Simulation summary

1. NaCl-type TbSb: r²SCAN+rVV10 formation energy -1.41 eV per atom
2. η-MgZn2 (P63/mmc, no. 194): r²SCAN, from the optical spectrum free-carrier plasma frequency ωp 5.34 eV
3. zirconium iron germanide Zr3Fe4Ge4 (Immm, no. 71): r2SCAN formation energy -0.48 eV per atom
4. Pt-Cu compound PtCu3 (Pm-3m, no. 221): PBEsol room-temperature resistivity 3.4 μΩ·cm [measured: resistivity = 2.7 μΩ cm (ordered L1_2, 298 K, phonon part only, residual resistivity subtracted)]
5. lanthanum niobium iridium germanide La2NbIr4Ge3 (P-4m2, no. 115): r2SCAN avg. Im ε_inter for λ from 800 to 2500 nm 28
6. zirconium silicide Zr10Si7 (P-31m, no. 162): r2SCAN real part ε1 of the complex permittivity for 633 nm light 4.2, imaginary dielectric function ε2(633 nm) 17
7. Y-Pd-Zn compound Y3PdZn3 (Imm2, no. 44): r2SCAN Y 4d electron count per atom (filled states) 2.3, occupied Y 4d band center relative to the Fermi level -1.74 eV, Pd 4d electron count per atom (filled states) 9.4, occupied Pd 4d band center relative to the Fermi level -3.46 eV, Zn 3d electron count per atom (filled states) 9.9, occupied Zn 3d band center relative to the Fermi level -7.28 eV
8. Ba (Im-3m): r²SCAN+D4 shear modulus (isotropic average) 6.05 GPa, aggregate Young's modulus 14.7 GPa, orientation-averaged Poisson's ratio 0.214, elastic constant C11 12.9 GPa, elastic constant C12 6.4 GPa, elastic constant C13 6.4 GPa [measured: shear modulus = 4.9 GPa (bcc), Young's modulus = 12.65 GPa (bcc), Poisson's ratio = 0.276 (bcc (A2)), C11 = 12.6 GPa (single crystal), C12 = 8 GPa (single crystal)]
9. Pd-Cu compound PdCu2 (C2/m, no. 12): r2SCAN B0 170 GPa
10. Sn5Se5S (Cm, no. 8): WC DOS near EF (about ±0.4 eV) 0.395 states/eV per atom
11. thorium aluminum hydride Th2AlH4 (I4/mcm, no. 140): r2SCAN formation energy -0.51 eV per atom
12. cubic Na3PS4: r2SCAN (remark: without LO-TO splitting) top zone-centre optical mode 523 cm-1 [measured: Na3PS4 (P-421c): highest zone-centre phonon = 570 cm⁻¹ (powder, 100 K, Raman)]
13. Sr-Mg-Cd compound SrMg3Cd2 (P6/mmm, no. 191), compare: mixture: LDA DFT-LDA atomic volume 24.29 Å3/atom, formation energy in the local density approximation -0.206 eV per atom
14. Sr-Ag-Ga compound Sr2Ag7Ga (P-4m2, no. 115): r2SCAN B0 57 GPa
15. Y-Zr-Ni-Al compound YZrNi4Al2 (P-6m2, no. 187): PET-OMat-S (machine-learned potential) B0 117 GPa
16. cadmium telluride CdTe: r²SCAN+rVV10 static dielectric constant κ 10.5 [measured: static permittivity = 10.2 (zincblende, 300 K)]
17. silver chromium niobium sulfide Ag2Cr3NbS8 (C2, no. 5): r2SCAN elastic constant C46 9.4 GPa
18. Mg-Zr-Co compound Mg3ZrCo8 (P3m1, no. 156): r2SCAN maximum ρλ over the transport axes 15.3 ×10⁻¹⁶ Ω m², degree of spin polarization of the current 39 %
19. RbTi2SbO6 (C2/c, no. 15): r2SCAN Sb 5p electron count per atom (filled states) 1.5, centroid of the occupied Sb 5p PDOS (E_VBM = 0) -3.38 eV, O 2p electron count per atom (filled states) 4.9, centroid of the occupied O 2p PDOS (E_VBM = 0) -2.56 eV
20. α-NbPd3: r2SCAN crystal density 11.21 g/cm^3, signed distance to the hull of all other phases (positive above) -41 meV atom⁻¹, crystal binding energy relative to isolated atoms 5.12 eV per atom, total DOS at the Fermi energy 0.46 per eV per atom
21. YCu2B2C (I4/mmm): r2SCAN ε″ (interband, 0.5 eV) 15, ε″ (interband, 0.75 eV) 21, ε″ (interband, 1 eV) 21, ε″ (interband, 1.25 eV) 13, ε″ (interband, 1.5 eV) 9.9, ε″ (interband, 2 eV) 11
22. ordered ZnSe0.8S0.2 (R3m, no. 160), temp. 300 K: r2SCAN lattice thermal conductivity κL of an individual 100 nm crystallite along the a axis 6.8 W m-1 K-1, intragrain lattice thermal conductivity along b for a grain size of 100 nm 6.8 W m-1 K-1, lattice thermal conductivity along the c axis within a single 100 nm grain 4.5 W m-1 K-1
23. La2S3 (Pnma), at 300 K: r²SCAN+rVV10 median free path ℓ of the phonons that carry heat 21 nm, median group velocity vg of the heat carriers 2.4 km/s, median phonon lifetime (heat-carrying modes) 8.9 ps
24. samarium platinum germanide SmPtGe (Pnma, no. 62): r2SCAN ε″ (interband, 0.5 eV) 32, ε″ (interband, 0.75 eV) 25, ε″ (interband, 1 eV) 20, ε″ (interband, 1.25 eV) 19, ε″ (interband, 1.5 eV) 18, ε″ (interband, 2 eV) 14
25. hexagonal perovskite BaNiO3, +2% equibiaxial strain in (0001): M06-SX computed band gap 3.79 eV
26. HfTiSi2O8 (I-4m2, no. 119): G0W0+BSE binding energy Eb of the lowest-energy direct exciton 0.645 eV, first bright exciton energy EX 4.614 eV, refractive index at 589 nm including excitonic effects 2.100
27. potassium chromium tin oxide KCrSnO4 (Pm, no. 6): r²SCAN+U largest spin magnetic moment in an atom-centered sphere 2.48 μB
28. C14H12ClCuN2O4 (C2/c): r²SCAN+rVV10 convex hull distance ΔE_hull 253 meV atom⁻¹, crystal binding energy relative to isolated atoms 5.04 eV per atom, crystal density 1.86 g/cm^3
29. CaLaLuO2F4 (P3m1, no. 156): a hybrid's calculation of manganese's light (HSE06 ΔSCF on r²SCAN+U's structure, scaled to measurement) Mn²⁺ emission energy 2.45 eV
30. NaYSeTe (R3m, no. 160): vdW-DF-C09 elastic constant C13 24.84 GPa, elastic constant C33 58.63 GPa, elastic constant C44 26.91 GPa, isotropic Poisson ratio (VRH) 0.235, isotropic aggregate VP 4.010 km/s, polycrystalline shear wave velocity 2.361 km/s
31. Ca2Ni15Zn2 (R-3m): r2SCAN (remark: metallic, and in good metals electrons carry most of the heat) B/G ratio 2.07, compressional wave velocity 5.65 km/s, vt 3.06 km/s, vm 3.42 km/s, Debye temp. 438 K, κph,min 1.2 W m-1 K-1
32. cubic LaAlO3(110) deposited on cubic CoSi2(110): r²SCAN+rVV10 (remark: this method missed its lab check) out-of-plane electronic dielectric constant of the film 4.47